Computed values

Compound & Symmetry & observed & Method & Calculated band gap [eV] \\
\hline
Y3InO6 & Ia-3 & Y1.5In0.5O3 (alloy, Ia-3): band gap 4.7 eV (film, UV-vis transmission) & hybrid DFT (HSE06) & 4.0 \\
hexagonal Hf3Fe2Zn3 & P-62m & - & DFT (r2SCAN) & 0.0 \\